Calculated properties

We ran DFT (r2SCAN) on ScTe (P63/mmc) and found that its volume is 25.4 Å³ per atom. When it is measured, the volume is 24.71 Å³/atom (293 K, diffraction).
When ordered Ba0.5Sr0.5AgP (P-3m1) is calculated with DFT (r2SCAN), the volume is 24.7 Å³ per atom.
We ran DFT (r2SCAN) on Ir2Ru (Immm) and found that its volume is 14.0 Å³ per atom.
We ran DFT (r2SCAN) on Ca2BN2F (Pnma) and found that its volume is 13.8 Å³ per atom. Experimentally, Ca2BN2F (Pnma) has a volume of 13.91 Å³/atom (diffraction).
We ran hybrid DFT (HSE06) on ZnThSiO (P4/nmm) and found that its volume is 17.0 Å³ per atom.
When VCs2Te2S (C2/m) is calculated with r2SCAN+rVV10, the volume is 40.2 Å³ per atom.
We ran DFT (r2SCAN) on β-trilithium tantalate (at 10 GPa) and found that its volume is 8.6 Å³ per atom. In the lab, Li3TaO4 (C2/c) at ambient pressure shows a volume of 9.43 Å³/atom (293 K, diffraction).
When Bi3CuZr5 (P6_3/mcm) is calculated with r2SCAN+rVV10, the volume is 21.7 Å³ per atom. Measurements on it find a volume of 22.81 Å³/atom (293 K, diffraction).
We ran DFT (r2SCAN) on AgBa2TeO6 (I4/m) and found that its volume is 14.8 Å³ per atom.
We ran DFT (r2SCAN) on MoTiB2 (Pmc2_1) and found that its volume is 10.3 Å³ per atom.
When SnGe2SiTe8 (P-4) is calculated with PET-OMat-S (machine-learned potential) (remark: doubtful: it relaxed to a cell whose proportions differ from the given one's by over 8%), the volume is 38.1 Å³ per atom.
When InAu2Al (P4/mmm) is calculated with r2SCAN+SOC, the volume is 18.4 Å³ per atom.
We ran DFT (r2SCAN) on MgCrAu6 (P4/mmm) and found that its volume is 17.2 Å³ per atom.
We ran DFT (r2SCAN) on Y3Mg3RhPtCu (P-6) and found that its volume is 20.9 Å³ per atom.
We ran hybrid DFT (HSE06) on alpha-PtTi and found that its volume is 15.4 Å³ per atom. As measured, PtTi (Pm-3m) has a volume of 16.26 Å³/atom (diffraction).
When AuPdGd2Se5 (C2/m) is calculated with r2SCAN+rVV10, the volume is 27.3 Å³ per atom.
We ran PET-MAD-S 1.6 (machine-learned potential) on CsClF6 (R-3m) and found that its volume is 17.5 Å³ per atom.
We ran DFT-PBEsol on Ru2InYO7 (Imma) (remark: not the ground state; doubtful) and found that its volume is 11.4 Å³ per atom.
When As2O3 (arsenious oxide) (P31c) (at 2.5 GPa) is calculated with MACE-MPA-0 (machine-learned potential), the volume is 15.3 Å³ per atom. Measurements on As2O3 (P21/c) at ambient pressure find a volume of 15.41 Å³/atom (diffraction).
We ran DFT (LDA) on NaLi3Sr2Te4 (Cm) and found that its volume is 28.3 Å³ per atom.
We ran DFT (r2SCAN) on AlGa2Ti2 (Cmc2_1) and found that its volume is 15.8 Å³ per atom.
We ran r2SCAN+rVV10 on CuBi2AgSe4 (Pmn2_1) and found that its volume is 28.6 Å³ per atom.
When Zr2Ni3Zn (P63/mmc) is calculated with DFT (r2SCAN), the volume is 14.3 Å³ per atom.
We ran DFT (r2SCAN) on SnGa2Pd (P2_1/m) and found that its volume is 18.6 Å³ per atom.